Calculated properties

potassium sulfate (space group #62)
functional: PBE+D3
average volume per atom: 15.6 Å³ per atom
lab value: volume = 15.17 Å³/atom (15 K, diffraction)

CaC2 (space group P2/m)
functional: DD-r2SCANH
DD-r²SCANH E_g(min. direct) − E_g(fundamental): 0.03 eV

MoLiCsBr6 (space group #5)
functional: r2SCAN+U+rVV10 shifted to the HSE06 gap
refractive index n (λ → ∞): 1.97
electronic dielectric constant: 3.90
index of refraction at 589 nm: 2.02
long-wavelength refractive-index anisotropy: 0.140
optical birefringence at 589 nm: 0.296
direct absorption onset at α = 1 μm⁻¹: 1.42 eV

CdK6O4 (space group #186)
functional: r2SCAN
bulk modulus: 39 GPa

amorphous Si64Mg36 oxynitride with 63% N
functional: r2SCAN+rVV10
remark: a learned potential made the glass
density d: 2.90 g/cc

SnHf4Te5 (space group #12)
functional: r2SCAN+rVV10
ΔE_f: -0.74 eV/atom

Ni4Zr2HfAs4 (space group #6)
functional: r2SCAN
ρ × λ (worst axis): 145 ×10⁻¹⁶ Ω m²

ordered Ba0.75Sr0.25F2 (space group #139), at 300 K
functional: r2SCAN
frequency ω at which the normalized cumulative κ_L reaches 50%: 45 cm⁻¹
frequency ω at which the normalized cumulative κ_L reaches 90%: 120 cm⁻¹

Al4CoZnO8 (space group #216)
functional: r2SCAN+U and HSE06
total (electronic + ionic) dielectric constant: 8.6

Zn2Mg4La (space group #136)
functional: r2SCAN
reflectance dip wavelength: 410 nm
reflectance at the dip: 60 %

Cc Cu2SnS3(010)/I-42d CuInS2(110)
functional: r2SCAN+rVV10
work of interfacial separation: 1.32 J m-2
shortest interatomic distance across the interface: 2.27 Å
interface dipole Δ: 0.289 eV

InZnGeAs3 (space group #8), holes
functional: r2SCAN + SOC
remark: The undoped crystal's own electrons and holes change the coefficient by 10 μV/K or more up to 10¹⁹ per cm³ at 300 K, up to 10¹⁹ at 600 K and up to 10²⁰ at 900 K, and the second set's often at heavier doping and lower temperature too. Those values, of which some even have their sign reversed, hang on the gap, and on giving electrons and holes the same relaxation time. r2SCAN usually makes a gap too narrow. HSE06 gives these bands a gap of 0.25 eV
S at carrier concentration 1e+18 cm⁻³ and T = 300 K: 37 uV/K
S at carrier concentration 1e+19 cm⁻³ and T = 300 K: 167 uV/K
S at carrier concentration 1e+20 cm⁻³ and T = 300 K: 76 uV/K
S at carrier concentration 1e+21 cm⁻³ and T = 300 K: 32 uV/K